When AlPd3 (I4/mcm) is calculated with HSE06, the energy of formation is -0.8 eV per atom.

When NiCoCu10 (I4/mmm) is calculated with PBEsol, the energy of formation is 0.1 eV per atom.

When La(CO3)F (P-62m) is calculated with r2SCAN, the energy of formation is -2.9 eV per atom.

When Pb3Rb2O6 (C2/m) is calculated with r2SCAN, the energy of formation is -1.2 eV per atom.

When Al3Ga3B2As8 (R3m) is calculated with PBEsol, the energy of formation is -0.1 eV per atom.

We ran vdW-DF on CuPdSrAsSb (P4/nmm) (remark: doubtful: it includes the strain energy of another functional's geometry) and found that its energy of formation is -0.6 eV per atom.

When MoW3Te6Se2 (P3m1) is calculated with r2SCAN+rVV10, the energy of formation is -0.2 eV per atom.

When ZnCdCu2O4 (I-42m) is calculated with RPA@r2SCAN (remark: doubtful: it includes the strain energy of another functional's geometry), the energy of formation is -1.0 eV per atom.

When a random mixed crystal of Ba5V1.25Cr3.75O14 (C2/m) is calculated with r2SCAN+U (remark: The cell didn't keep the structure that is given, since the atoms of one kind of site moved 0.09 Å together, so its values are those of a distorted form), the energy of formation is -2.8 eV per atom.

We ran r2SCAN on MnSc4Ge8 (Pmm2) and found that its energy of formation is -0.5 eV per atom.

We ran r2SCAN+U on ScTiOsO6 (P321) and found that its energy of formation is -2.7 eV per atom.

When PdTiGe (P-6m2) is calculated with r2SCAN, the energy of formation is -0.7 eV per atom.

When Zn2Pt3Ta (P4/mmm) is calculated with r2SCAN, the energy of formation is -0.7 eV per atom.

We ran PBEsol on glaserite-type Mo2NaCs3O8 and found that its energy of formation is -2.1 eV per atom. Experimentally, it has a formation enthalpy of -3000 kJ/mol for Mo2NaCs3O8, or -2.22 eV/atom (glaserite type, powder, 298.15 K, solution calorimetry in 2 M HNO3).

When Cd12MgGd3 (P-6m2) is calculated with PET-OMat-S (machine-learned potential), the energy of formation is -0.2 eV per atom.

When InCoFeTi (F-43m) is calculated with PBEsol, the energy of formation is -0.2 eV per atom.